Calculated properties

GGA-PBEsol gives LiNdMg4Pt3 [Amm2] a formation enthalpy of -0.7 eV per atom.
r²SCAN predicts that trigonal LuNiIrB [P3₂12, No. 153] has an atomic volume of 14 Å³ per atom.
r²SCAN gives LiPt2In [I4/mmm] a ρ(300 K) for 8 nm × 8 nm wire from r2SCAN of 11.4 micro-ohm cm.
PET-MAD-S 1.6 (machine-learned potential) predicts that tetragonal W₂Al₃ [I4/mmm, No. 139] has a formation enthalpy of 0.1 eV per atom.
r²SCAN gives orthorhombic ScCoNi [Imma, No. 74] a theoretical density of 6.66 g/cm3, a signed distance to the hull of all other phases (positive above) of 35 meV atom⁻¹, an atomisation energy per atom of 4.82 eV per atom and a Fermi-level density of states of 0.72 per eV per atom.
GGA-PBEsol gives zinc-blende CdS [F4̄3m, No. 216] an incompressibility of 61 GPa. In experiments on CdS (P63mc), the bulk modulus is 59 GPa.
GGA-PBE gives orthorhombic Ge₂SiO₆ [Fdd2, No. 43] a theoretical density of 3.07 g/cm3, a signed distance to the hull of all other phases (positive above) of 9 meV atom⁻¹ and an atomisation energy per atom of 5.40 eV per atom.
r²SCAN predicts that trigonal Cs₂BiReO₆ [P3m1, No. 156] has a formation enthalpy of -1.7 eV per atom.
r2SCAN+U predicts that CoFeF8 [P-1] has a formation enthalpy of -1.9 eV per atom.
PBE+D3(BJ) gives a two-dimensional crystal of monoclinic BiSb₃Se₃Te₃ [Cm, No. 8] (2-layer) an energy of cleavage of 0.4 J/m².
GGA-PBE predicts that K2CdO2 [I4/mmm] has a theoretical density of 3.30 g/cm3 and an atomisation energy per atom of 2.88 eV per atom.
r2SCAN+rVV10 gives orthorhombic TcCl₄ [Cmce, No. 64] a theoretical density of 3.48 g/cm3 and an atomisation energy per atom of 3.36 eV per atom. Measurements on TcCl4 (Pbca) find a density of 3.3 g/cm³.
GGA-PBEsol predicts that Ti4PbC2Bi [P-6m2] has an ω_log of 23.3 meV and an electron–phonon coupling constant times mean square phonon energy of 416 meV².
r²SCAN gives ZrSCl [Pmmn] a computed band gap E_g of 0.0 eV.
HSE gives monoclinic ClO₂F₇ [C2, No. 5] a computed minimum direct energy gap of 5.37 eV.
r2SCAN+rVV10 gives hexagonal ScCrC₂ [P6₃/mmc, No. 194] a formation enthalpy of -0.4 eV per atom.
r²SCAN predicts that BN: monolayer hexagonal BN with 2 B removed, structure 0c0a55 has an energy relative to the starting structure of -1.94 eV.
PBE+D3(BJ) predicts that a sheet of CoSe [P4/nmm] (3 layers) has an energy of cleavage of 0.7 J/m².
r2SCAN linear response, mean field gives orthorhombic CoICl [I2₁2₁2₁, No. 24] (transition: Néel) a mean-field Néel temperature T_N from linear-response theory of 132 K.
GGA-PBE predicts that rhombohedral BaSn₂P₂ [R3̄m, No. 166] has a formation enthalpy of -0.5 eV per atom.
HSEsol predicts that orthorhombic Tl₂Cu₂SnS₄ [C222, No. 21] has a computed minimum direct energy gap of 1.17 eV and a theoretical density of 6.56 g/cm3.
PET-OMAD-S (machine-learned potential) predicts that chalcopyrite-type ZnSnP₂ has an incompressibility of 70 GPa. Experimentally, it has a bulk modulus of 69.4 GPa (chalcopyrite, 298 K).
r²SCAN gives PtAlSi [F-43m] a lowest plasma energy E_p over electric-field directions of 7.26 eV, an integrated solar absorptance A_sol of an optically flat surface of 31 %, a quasi-static Q_LSPR (−ε_1/ε_2) at 532 nm of 0.00, a reflectance at 532 nm of 22 %, a luminous transmittance in daylight (10 nm film) of 75 % and a reflectivity difference ΔR between polarisations at λ = 532 nm of 0 points.
r²SCAN predicts that orthorhombic CaAg₂ [Imma, No. 74] has an atomic volume of 23 Å³ per atom. When it is measured, the volume is 23.05 Å³/atom (diffraction).